Computed values

r2SCAN meta-GGA gives K2 O9 Si3 Ti1 [R3, No. 146] a highest polar longitudinal optical phonon frequency of 1119 cm-1.
r2SCAN meta-GGA predicts that Ge2 Mg2 Rh1 [C2/m, No. 12] has an elastic constant C46 of 6.7 GPa.
HSE06 hybrid DFT predicts that the (001) surface of O8 Sr3 Ta2 [C2/c, No. 15] (terminated by a half layer of Sr, with O beneath, from the bulk band edges) has a conduction band minimum below the vacuum level of 0.57 eV.
LAK predicts that the (100) surface of Ge1 Pd1 Ru1 Si1 [Pmn21, No. 31] (t_film = 9.4 Å) has a WF of 4.58 eV.
r2SCAN+SOC gives Ca1 Ce1 Li2 S4 [P2/m, No. 10] an energy separation of the spin-split valence bands of 0.00 meV, a valence-band spin-splitting coefficient α of 0.00 eV Å, a SOC-induced conduction-band spin splitting of 0.00 meV and a k-linear conduction-band spin-splitting coefficient of 0.00 eV Å.
DFT-LDA predicts that Ni3InSn3 [Cm] (remark: doubtful: it includes the strain energy of another functional's geometry) has a formation energy of -0.27 eV per atom.
r2SCAN+U predicts that F5 O7 V6 [P1, No. 1] has a volume per atom of 10.8 Å³ per atom.
vdW-DF2 gives C1 O1 Se1 [R3m, No. 160] a bulk modulus B of 8 GPa.
r2SCAN with HSE06 band edges predicts that carbon on the oxygen site in N2 O3 Ti3 [Cmcm, No. 63] (Wyck. 4c, x/a = 0, y/b = 0.75, z/c = 0.25) (remark: further charges may be stable) has an E(+4/-2) - E_VBM of 1.69 eV and an E_CBM - E(+4/-2) of 1.04 eV.
HSE06 hybrid DFT predicts that Ir2CuSn [Fm-3m] has a bulk modulus B of 236 GPa.
HSE06+D3 gives a sheet of Sb2SSe2 (two layers, turned 180°, Se over Se) a theoretical band-gap energy of 0.84 eV.
r2SCAN meta-GGA predicts that Al3 Co2 Pt1 Zr3 [P-62m, No. 189] has a D(EF) of 0.50 per eV per atom.
r2SCAN+rVV10 predicts that In1 Te1 [P-6m2, No. 187] has a theoretical direct gap Eg,dir with spin-orbit coupling included of 0.66 eV. In the lab, In1 Te1 (tetragonal TlSe-type, I4/mcm) shows a band gap of 0.4 eV (77 K, scanning tunnelling spectroscopy).
r2SCAN+rVV10 gives C10H6Br2O [P212121, No. 19] a Br 4p PDOS per atom integrated over occupied states of 5.0 and a band center ε_4p − E_VBM of occupied Br states of -2.94 eV.
r2SCAN+rVV10 predicts that TiVS4 [C2/m] has a PDOS(EF) of titanium 3d orbitals per eV per atom of Ti of 0.18, a PDOS(EF) of vanadium 3d orbitals per eV per atom of V of 0.92 and a PDOS(EF) of sulfur 3p orbitals per eV per atom of S of 0.16.
r2SCAN meta-GGA gives N1 Ta2 Zr1 [P4/nmm, No. 129] an elongation ratio of the Wulff shape of 1, a flatness of the equilibrium crystal shape of 1.128, a surface area fraction of the dominant form on the equilibrium crystal shape of 31 %, a weighted surface energy of the Wulff shape of 2.28 J/m^2, a formation energy of a 5-nanometer particle of -0.656 eV per atom and a Wulff crystal sphericity of 0.91.
r2SCAN meta-GGA gives Cu3 Pt4 [C2/m, No. 12] a ħω_p of 4.45 eV, an RMS Fermi velocity of 4.21 ×10⁵ m/s, a ρ0λ product of 12.3 ×10⁻¹⁶ Ω m², an ωp,min of 3.80 eV, an ωp,max of 5.00 eV and a figure of merit ρλ along the optimal transport axis of 10.8 ×10⁻¹⁶ Ω m².
r2SCAN meta-GGA gives B1 Ir3 Mg3 Zn2 [P-62m, No. 189] (remark: metallic, and in good metals electrons carry most of the heat) a B/G of 1.85, a P-wave velocity VP of 5.05 km/s, a S-wave velocity VS of 2.83 km/s, a vm of 3.15 km/s, a Debye temp. of 392 K and a minimum lattice thermal conductivity κ_min of 1.0 W/m-K.
r2SCAN meta-GGA gives a neutral Ga vacancy in BaGa2Se3S [Ama2] (Ga-rich) a ΔEf of 4.44 eV.
r2SCAN+rVV10 predicts that Ir (111) bonded to Ta-ended Ta2AlC (0001) (remark: this method failed its lab check) has a work of separation (WoS) of 6.53 J/m^2, a work of adhesion Wad (at most 2γ_metal) of 5.81 J/m^2 and a contact angle (CA) of 0 degrees.
r2SCAN+rVV10 and r2SCAN gives In2 S2 Se2 Zn1 [P1, No. 1] (remark: signs depend on the cell's orientation) a piezoelectric coefficient d31 of -2.2 pC/N, a piezoelectric coefficient d32 of 2.1 pC/N, a piezoelectric coefficient d33 of 0.1 pC/N, a piezoelectric coefficient d34 of 0.5 pC/N, a piezoelectric coefficient d35 of -1.2 pC/N and a piezoelectric coefficient d36 of 8.8 pC/N.
r2SCAN meta-GGA gives EuBe3O4 [P-62c] a me* (DOS) of 0.39 m_e, an effective density of states in the conduction band at 300 K of 6.1e+18 per cm³, a CB1–CB2 separation within the CBM spin channel of 0.43 eV, a spin splitting between the conduction band edges of 0.17 eV and an E(VB) − E(VB−1) in the spin channel of the valence-band maximum of 0.00 eV.
r2SCAN+rVV10 predicts that Cs1 Gd1 S4 Si1 [P212121, No. 19] has a ΔE_hull of 0.0 meV per atom, a crystal binding energy relative to isolated atoms of 4.85 eV per atom and a density of 3.97 g/cc. Experimentally, Cs1 Gd1 S4 Si1 (orthorhombic) has a density of 3.922 g/cm³ (X-ray density).
r2SCAN meta-GGA gives AlRhF6 [R-3] an elastic constant C11 of 109 GPa, an elastic constant C12 of -6.5 GPa, an elastic constant C13 of 47.6 GPa, an elastic constant C33 of 141 GPa, an elastic constant C44 of 83.3 GPa and an elastic constant C14 of -38.1 GPa.
GW (G0W0@r2SCAN) predicts that In1 Li1 Mg2 Te4 [I-42m, No. 121] (start: r²SCAN) has a theoretical band-gap energy of 3.28 eV.
r2SCAN with HSE06 band edges gives BeTe (001) covered by NiSi2 (remark: this method failed a lab check: a barrier's change between two contacts on one III–V crystal; this method failed a lab check: a barrier's change between two nitrides or other such compounds on Si or Ge) an n-type barrier height of 1.42 eV and a p-type barrier height of 0.99 eV.
r2SCAN meta-GGA predicts that Cd1 Mo1 N2 [P63/mmc, No. 194] (remark: without scattering by electrons; metallic, and in good metals electrons carry most of the heat; the lattice part leaves out scattering by electrons, so may be too high) has a κ_lat along the a axis at 300 K from the phonon Boltzmann equation in r2SCAN of 19.86 W/m-K, a lattice thermal conductivity along the b axis at 300 K (BTE, r2SCAN) of 19.86 W/m-K, a lattice thermal conductivity along the c axis at 300 K (BTE, r2SCAN) of 4.61 W/m-K, a κL (avg., isotopically pure, 300 K, r2SCAN-BTE) of 16.34 W/m-K and a max. principal κL (300 K, BTE, r2SCAN) of 19.86 W/m-K.
HSE06 hybrid DFT gives F6 Fr2 Hg1 [Fm-3m, No. 225] a largest sphere-integrated Hg moment magnitude of 0.59 μ_B and a largest sphere-integrated F moment magnitude of 0.24 μ_B.
SevenNet-0 (machine-learned potential) predicts that Ca4 O10 V3 [I4/mmm, No. 139] has a lowest zone-center optical phonon frequency (negative if imaginary) of 51.94 cm-1.
HSE06 hybrid DFT predicts that Li on Hg's site in HgZnTe2 [P-4m2] has an E(0/-1) - E_VBM of 0.02 eV and an E_CBM - E(0/-1) of 0.95 eV.
r2SCAN meta-GGA gives Ti6In2O [Fm-3m] a shear elastic modulus of 58.7 GPa, a Young's modulus (Y) of 154 GPa, a transverse contraction ratio of 0.31, a density of 6.13 g/cc, a hydrostatic bulk modulus of 136 GPa and a universal anisotropy of 2.4.
r2SCAN meta-GGA gives Mg4 N12 O1 P6 [I-43m, No. 217] a highest polar longitudinal optical phonon frequency of 1178 cm-1.